Q: What does r2SCAN+rVV10 give for Ba8Ag3Au (space group R-3m)?
A: The product of resistivity and electron mean free path along the least favourable axis is 55.7 ×10⁻¹⁶ Ω m² and the spin polarization of the current is -5 %.

Q: What does DFT (r2SCAN) give for Rb2LiBO3 (space group C2)?
A: The minimum B–O interatomic distance is 1.37 Å, the minimum Li–O interatomic distance is 1.98 Å and the minimum Rb–O interatomic distance is 2.73 Å.

Task: estimate the r2SCAN+U result for Tl3NpI8 (space group C222).
Answer: net spin moment 0.2 μ_B/atom

Q: What does DFT (LDA) give for TiCo7 (space group Fm-3m) (under biaxial strain of -1.5% in the (001) plane)?
A: The average DOS within approximately ±0.2 eV of the Fermi level is 1.308 states/eV per atom, the spin polarization around the Fermi energy is -29.62 %, the largest single-site spin moment (m_max) is 1.279 Bohr magnetons, the E(ε) − E(0) is 4.635 meV atom⁻¹ and the average of the two in-plane principal stresses (tension taken as positive) is -4.638 GPa.

Task: estimate the DFT (r2SCAN) result for V2CuSb3 (space group P-4m2).
Answer: PDOS(EF) of vanadium 3d orbitals per eV per atom of V 0.43, PDOS(EF) of copper 3d orbitals per eV per atom of Cu 0.057, PDOS(EF) of antimony 5s orbitals per eV per atom of Sb 0.004 and PDOS(EF) of antimony 5p orbitals per eV per atom of Sb 0.11

Task: estimate the DFT (r2SCAN) result for AgCuIn2S4 (space group I-4).
Answer: rms vibrational amplitude of silver in the c direction at 298 K 0.160 Å, u_rms of Ag perpendicular to c at 298 K 0.167 Å, rms vibrational amplitude of copper in the c direction at 298 K 0.142 Å, u_rms of Cu perpendicular to c at 298 K 0.142 Å, rms vibrational amplitude of indium in the c direction at 298 K 0.108 Å and u_rms of In perpendicular to c at 298 K 0.113 Å

Task: estimate the r2SCAN+U result for Sr2CrO4 (space group Pnma).
Answer: average partial charge on strontium by Bader partitioning 1.62 e, average partial charge on chromium by Bader partitioning 1.90 e and average partial charge on oxygen by Bader partitioning -1.29 e

Task: estimate the r2SCAN+rVV10 result for Bi2OF4 (space group C2/c).
Answer: minimum Bi–O interatomic distance 2.27 Å and minimum Bi–F interatomic distance 2.30 Å

Task: estimate the AM05+U result for Zn2GeO4 (space group I-42m) (remark: without LO-TO splitting).
Answer: highest-frequency Γ mode without LO–TO splitting 740 cm^-1
In the lab, Zn2GeO4 (R-3) shows a highest zone-centre phonon of 802 cm⁻¹ (micro-Raman).

Task: estimate the hybrid DFT (HSE06) result for AuGaSe2 (space group I-42d).
Answer: calculated minimum direct band gap 0.06 eV

Q: What does r2SCAN + SOC give for Ag4SiSe4 (space group Cm)?
A: The valence-band spin splitting is 31 meV, the conduction-band spin splitting Δc is 0.00 meV and the spin-splitting coefficient α for conduction electrons is 0.22 eV Å.

Task: estimate the DFT (r2SCAN) result for CuZn2InSe4 (space group I-42m).
Answer: average on-site IFC (Cu) 61 N/m, average on-site IFC (Zn) 93 N/m, average on-site IFC (In) 141 N/m and average on-site IFC (Se) 135 N/m

Task: estimate the hybrid DFT (HSE06) result for C18H14N2O4 (space group P-1).
Answer: calculated minimum direct band gap 4.07 eV and calculated fundamental gap including spin–orbit effects 4.04 eV

Task: estimate the DFT (r2SCAN) result for Sr2SnO4 (space group P42/ncm).
Answer: pressure coefficient dω/dp of the highest optical phonon 11.0 cm-1/GPa, mode Grüneisen parameter γ of the highest optical phonon 1.77, minimum phonon Gruneisen parameter with a low-frequency cutoff of 50 cm-1 -0.7 and bulk modulus 122 GPa
Experimentally, Sr2SnO4 (I4/mmm) has a bulk modulus of 122 GPa (powder, synchrotron XRD in a diamond anvil cell).

Q: What does hybrid DFT (HSE06) give for the Mg_{Si}–N_{O} center in low quartz (SiO2) (remark: Mg_Si–N_O(-3) may not be converged; Mg_Si–N_O can rearrange into a lower defect)?
A: The binding energy of the complex for Fermi level at the conduction band minimum (> 0 is attractive) is -2.06 eV.

Task: estimate the DFT (PBEsol) result for ordered ZnS0.4Se0.6 (space group Imm2) (uniaxial [010] strain of -1.2%).
Answer: frequency of the lowest Γ-point optical mode (negative values denote imaginary frequencies) 53.38 cm^-1, average ε∞ 6.871 and polarization-averaged long-wavelength refractive index 2.621

Task: estimate the r2SCAN+rVV10 result for a sheet of PbCdSn2S4 (space group Pm) (2 layers thick).
Answer: cleavage energy 0.8 J/m^2

Q: What does hybrid DFT (HSE06) give for Ge2SnSiO8 (space group Pmmm) (uniaxial [001] strain of +1%)?
A: The calculated band gap is 3.5 eV.

Task: estimate the hybrid DFT (HSE06) result for Sr(NO3)2 (space group Pa-3).
Answer: calculated band gap 5.9 eV

Task: estimate the vdW-DF3-opt1 result for alpha-nitrogen (N) (at a pressure of 3 GPa) (remark: doubtful: the result may have an error that comes from the set-up or the analysis).
Answer: frequency of the lowest Γ-point optical mode (negative values denote imaginary frequencies) 30.62 cm^-1

Task: estimate the r2SCAN+rVV10 with HSE06 band edges result for P63/mmc Co(0001) on R-3m SmSI(0001) (remark: this method failed a lab check: a barrier's change between two metals on one substrate; 4f levels left out).
Answer: electron barrier height 0.413 eV and hole barrier height 2.76 eV

Task: estimate the r2SCAN with the coupling to phonons result for Ti4ZnGa5 (space group P4/m).
Answer: r2SCAN Sommerfeld coefficient 13.87 mJ/(mol K²)

Q: What does PET-OMat-S (machine-learned potential) give for Pt2NiAgCo8 (space group P2/m) (uniaxial [010] strain of +2%)?
A: The E(ε) − E(0) is 1.766 meV atom⁻¹ and the uniaxial stress σ (positive in tension) is 2.324 GPa.

Task: estimate the vdW-DF3-opt2 result for neutral Ir_{Zn} (site 3 of 4) in IrCuZn6 (space group Pmm2) (supercell size: 32 atoms).
Answer: average DOS within approximately ±0.4 eV of the Fermi level 0.345 states/eV per atom

Q: What does DFT (r2SCAN) give for BaHf(BO3)2 (space group R-3c)?
A: The coefficient of thermal expansion (CTE) in the a direction at 300 K is 4.7 ppm/°C, the coefficient of linear thermal expansion (CLTE) parallel to b at 300 K is 4.7 ppm/°C and the c-axis CTE at 300 K is 4.8 ppm/°C.

Q: What does DFT (r2SCAN) give for an ErPt3 contact to AlGaN2(000-1)?
A: The interface energy per unit area is 1.40 J/m^2.

Q: What does hybrid DFT (HSE06) give for the (10-10) surface of Rh2Ga2Ge (space group P-3m1) (3.6 Å film) (remark: doubtful: it includes the strain energy of another functional's geometry)?
A: The surface energy per unit area is 1.6 J/m^2.

Q: What does hybrid DFT (HSE06) give for HfZnPN (space group R-3m)?
A: The calculated band gap is 0.8 eV.

Q: What does hybrid DFT (HSE06) give for Sr2VO4I (space group Pbcm)?
A: The calculated band gap is 4.0 eV.

Q: What does DFT (r2SCAN) give for Sm3SbO7 (space group Cmcm)?
A: The energy spacing of the two uppermost valence bands is 0.06 eV.

Task: estimate the DFT (r2SCAN) result for ZnCdSSe (space group Cm) (at a pressure of 1 GPa).
Answer: εs 9

Q: What does PBEsol+DMFT give for Sc5CoGa4 (space group P4/mmm) ((001) plane strained biaxially by -3%, remaining dimensions unchanged)?
A: The largest paramagnetic-state d-shell local moment at long times is 0.403 Bohr magnetons, the instantaneous d-shell moment (maximum over sites) is 1.472 Bohr magnetons and the mass enhancement factor is 1.256.